DFT results

compound & symmetry & system & method & remark & result & experiment \\
\hline
AgS$_{2}$ & Pa$\bar{3}$ & - & r²SCAN, for the best-conducting or the mean polarisation & - & lowest plasmon excitation energy (polarization-averaged or polarized along the best-conducting direction) 1.98 eV & - \\
Mg$_{3}$V$_{2}$Al$_{18}$ & Fd$\bar{3}$m & - & r²SCAN, from the optical spectrum & - & Drude plasma frequency 2.49 eV & - \\
VWN2 & P63/mmc & - & DFT-r2SCAN & - & maximum on-site magnetic moment 1.55 μB; μ$_{0M}$ 0.00 T; absolute spin polarisation at the Fermi level 0.0 %; energy by which FM order is favored over the best competing order -194 meV per magnetic atom & - \\
Cs$_{2}$SiAs$_{2}$ & Ibam & - & r²SCAN+rVV10 & - & calculated VBM–CBM gap 1.38 eV & - \\
Y6Pd2Sn & Immm & - & DFT-r2SCAN & - & calculated VBM–CBM gap 0.00 eV & - \\
NaSbBr$_{2}$F$_{4}$ & P4$_{2}$/m & - & DFT-r2SCAN & - & average volume per atom 21.6 Å^3/atom & - \\
NaInSe2 & R-3m & +2.4% biaxial strain in the (0001) plane & PBE+rVV10L & - & average volume per atom 25.1 Å^3/atom & unstrained NaInSe2 (R-3m): volume = 23.79 Å³/atom (diffraction) \\
InAlP2 & P3m1 & on the lattice of GaAlP2 & DFT-PBEsol & - & calculated smallest valence-to-conduction band gap at the same k-point 1.921 eV & Al0.5In0.5P (alloy, F-43m): smallest direct gap = 2.61 eV (film, 6e+17 carriers per cm³, p-type cladding layer in laser structure, photoreflectance) \\
TiSiO$_{4}$ & I$\bar{4}$ & - & DFT-r2SCAN & - & average volume per atom 20.1 Å^3/atom & - \\
TiSiC2 & R3m & -1% biaxial strain in the (0001) plane & DFT-PBEsol & - & lowest q = 0 optical phonon frequency ν$_{opt}$ (minus sign if imaginary) 157.7 1/cm; orientation-averaged phonon thermal conductivity at 300 K 103.3 W/m-K; lattice thermal conductivity κ$_{⊥}$ (normal to c) at 300 K 128.2 W/m-K; c-axis component of the lattice thermal conductivity tensor at 300 K 53.71 W/m-K; mean κ$_{lat}$ of the monoisotopic crystal at T = 300 K 114.1 W/m-K & - \\
GaOCl & Pca2$_{1}$ & orbitals: Cl Ga O & r²SCAN+D4 & - & E$_{exf}$ 9.9 meV/Å²; Cl s-orbital character of the VBM in the freestanding monolayer 0.0 %; Cl p contribution to the monolayer valence band maximum 95 %; Ga s-orbital character of the VBM in the freestanding monolayer 0.0 %; Ga p contribution to the monolayer valence band maximum 1 %; O s-orbital character of the VBM in the freestanding monolayer 0.0 % & - \\
TiBAsO$_{6}$ & P1 & - & DFT-HSE06 & - & net magnetic moment μ 0.00 μ_B/atom & - \\
marcasite LiO$_{2}$ & Pnnm & - & DFT-r2SCAN & - & rigidity modulus 38 GPa; Young's modulus of elasticity 92 GPa & - \\
Ca2AlSbO6 & P21/c & - & DFT-r2SCAN & - & theoretical density 4.90 g/cc; energy relative to the most stable decomposition products -12 meV atom⁻¹; E$_{coh}$ 5.53 eV per atom & - \\
BN & P$\bar{6}$m2 & sheet, 2 ML & rVV10 & - & cleaving energy 0.47 J m-2 & - \\
HfGeTe4 & Cmc21 & temperature: 600, bands: hse06, carriers: holes, doping: 19 & AMSET without the carriers' screening of phonons (r²SCAN's bands fitted to HSE06's, with spin-orbit coupling) & - & AMSET hole drift mobility at T = 600 K 65 cm²/(V s); AMSET-calculated p-type mobility at 600 K along the axis with the second-highest mobility 56 cm²/(V s); Fröhlich scattering fraction for holes in the impurity-free crystal at 600 K 93 %; hole POP scattering rate at 600 K (undoped crystal) 52.0 per ps; μ$_{p}$ from AMSET at 600 K and 10¹⁹ holes/cm³ 52 cm²/(V s); hole conductivity σ$_{p}$ from AMSET (10¹⁹ holes/cm³, 600 K) 83 S/cm & - \\
Y2CSe & R-3m & - & DFT-r2SCAN & - & ΔH$_{f}$ -1.41 eV per atom & - \\
GaB$_{2}$N$_{2}$P & I$\bar{4}$m2 & - & DFT-r2SCAN & doubtful & CBM effective mass 0.47 m0 & - \\
ZrPtS$_{2}$Se$_{2}$ & Pm & sheet, 1 monolayer & PET-MAD-S 1.6+D3(BJ) (machine-learned potential) & - & cleaving energy 0.38 J m-2 & - \\
Rb2FeO3 & C2/c & double counting: following, kelvin: 600 & PBEsol+DMFT at 600 K, paramagnetic & - & DMFT bandgap E$_{g}$ in the PM phase 0.9 eV; largest long-lived local moment along one axis in paramagnetic DMFT 3.8 μB; largest DMFT instantaneous on-site magnetic moment (z component) 3.89 μB & - \\
BeMoO4 & F-43m & - & PET-OMat-S+D3(BJ) (machine-learned potential) & - & shear modulus (VRH average) 27.95 GPa; modulus of elasticity (Hill average) 75.09 GPa; Poisson's ratio (Hill) 0.344; speed of sound (longitudinal, polycrystalline) 7.041 km/s; transverse wave speed c$_{T}$ in a polycrystalline solid 3.438 km/s; Debye temperature from elastic wave velocities 425.2 K & - \\
beta2-Na2ThF6 & - & - & r²SCAN, of the electrons alone & - & Δn 0.047; refractive index (RI) 1.519 & - \\
CuCrF$_{6}$ & R$\bar{3}$ & - & r²SCAN+U & - & theoretical density 4.31 g/cc; energy relative to the most stable decomposition products -18 meV atom⁻¹ & - \\
GaAl3O6 & Cm & - & WC & - & directionally averaged hole effective mass (harmonic mean) 4.044 m0 & - \\